{"formula": "Fe₄Ac₃LaO₁₂", "sg": "P4₂/nmc", "case": "transition: Néel", "xc": "r²SCAN+U fit to orders, Monte Carlo", "antiferromagnetic ordering temperature T_N by total-energy mapping [K]": 658}
{"formula": "lithium cyanide (LiCN)", "sg": "P6₃mc", "observed": "LiCN (Pnma): density 1.075 g/cm³ (298 K)", "xc": "r2SCAN meta-GGA", "crystallographic density Dx [g/cm^3]": 1.18, "cohesive energy Ec [eV/atom]": 4.88}
{"formula": "Na3AlBi2", "sg": "Ibam", "xc": "r²SCAN+rVV10", "cell volume per atom [Å3/atom]": 29.0}
{"formula": "Co₂YB₂ (001)", "sg": "I4/mmm", "case": "different surface termination, without spin polarization", "xc": "r²SCAN+rVV10", "vacuum work function [eV]": 2.39}
{"formula": "B-type terbium(III) oxide", "xc": "PET-OMat corrected by r²SCAN", "abs(mean αL) over 300–1200 K [10⁻⁶/K]": 11.1, "spread in axial thermal expansivity (largest minus smallest) from 300 to 1200 K, by molecular dynamics with an interatomic potential corrected by density functional theory [10⁻⁶/K]": 3.3}
{"formula": "CaTiO2Te", "sg": "P3m1", "case": "(11-20) surface, 3.7 Å film", "xc": "r2SCAN meta-GGA", "E_vac − E_CBM [eV]": 3.07}
{"formula": "CsCl-type ZnY", "observed": "band gap 0 eV (a metal, no gap)", "xc": "AM05", "theoretical band-gap energy [eV]": 0.00}
{"formula": "A-type lanthanum oxide", "observed": "La2O3 (C-form, Ia-3): optical gap 5.6 eV (film, onset of strong absorption, UV absorption edge)", "xc": "DFT (PBEsol)", "theoretical minimum vertical band gap [eV]": 3.868}
{"formula": "TlSbO₃", "sg": "P3̄1c", "xc": "HSE06 hybrid DFT", "theoretical minimum direct energy gap [eV]": 3.53}
{"formula": "RhMgTe", "sg": "F4̄3m", "xc": "r2SCAN meta-GGA", "crystallographic density Dx [g/cm^3]": 7.05, "formation energy ΔEcp relative to the most competing phases [meV atom⁻¹]": 101, "cohesive energy Ec [eV/atom]": 3.74, "DOS at EF [per eV per atom]": 0.49}
{"formula": "Pb₂Cs₂Te₃", "sg": "I2₁3", "xc": "r2SCAN meta-GGA", "net spin moment [μ_B/atom]": 0.00}
{"formula": "lithium hexafluoroarsenate (LiAsF₆)", "sg": "R3̄", "xc": "r2SCAN meta-GGA", "enthalpy of formation [eV/atom]": -2.60}
{"formula": "Mn₁₆O₃₁", "sg": "Amm2", "xc": "r²SCAN+U", "B0 [GPa]": 225}
{"formula": "LaLuO3", "sg": "R3c", "case": "(01-12) surface", "xc": "r2SCAN meta-GGA", "E_surf [J m-2]": 1.15}
{"formula": "AlPt₂NaO₆", "sg": "Cmcm", "xc": "r²SCAN+rVV10", "theoretical minimum direct energy gap [eV]": 2.79}
{"formula": "Ba2RuO6", "sg": "Fm-3m", "xc": "DFT (PBE)", "net spin moment [μ_B/atom]": 0.00}
{"formula": "LiKTe", "sg": "P4/nmm", "xc": "mBJ+SOC", "CBM effective mass [m0]": 0.32}
{"formula": "Mn6FePtGe", "sg": "Pm", "xc": "r2SCAN meta-GGA", "highest magnetic moment on any atom [μ_B]": 3.85, "saturation magnetic polarisation Js [T]": 0.35, "magnitude of the spin polarisation P at the Fermi energy [%]": 8, "min(E_non-FM) − EFM [meV per magnetic atom]": -165.8}
{"formula": "wurtzite zinc oxide", "case": "ε = +2.25% along [0001], all other strain components zero", "xc": "WC", "softest optical mode frequency at q = 0 (negative if unstable) [cm⁻¹]": 85.01}
{"formula": "PtNiSi (112̄1)", "sg": "P6̄2m", "xc": "r2SCAN meta-GGA", "remark": "on the NiSi side of (11−21), nearest to Ni and Pt", "final-state energy for CH₄ dissociation onto adjacent sites (r2SCAN) [eV]": -0.09}
{"formula": "boron nitride (BN)", "sg": "P4₂/mnm", "observed": "BN (amorphous): density 2.28 g/cm³ (296 K)", "xc": "r²SCAN+D4", "crystallographic density Dx [g/cm^3]": 3.36, "formation energy ΔEcp relative to the most competing phases [meV atom⁻¹]": 144}
{"formula": "lead sulfide (PbS)", "sg": "Pnma", "xc": "r²SCAN+rVV10", "lowest optical phonon frequency ω_opt(Γ) [cm⁻¹]": 14, "highest zone-centre vibrational frequency including the LO shift [cm⁻¹]": 262, "mean infrared-active phonon frequency [cm⁻¹]": 105}
{"formula": "MgGeN2", "sg": "R-3m", "observed": "MgGeN2 (Pna21): band gap 4.28 eV (film, optical transmittance)", "xc": "SCAN", "theoretical band-gap energy [eV]": 2.69}
{"formula": "Be₂LaSi₂", "sg": "I4/mmm", "xc": "r²SCAN+rVV10", "crystallographic density Dx [g/cm^3]": 4.42, "cohesive energy Ec [eV/atom]": 4.71, "DOS at EF [per eV per atom]": 0.398}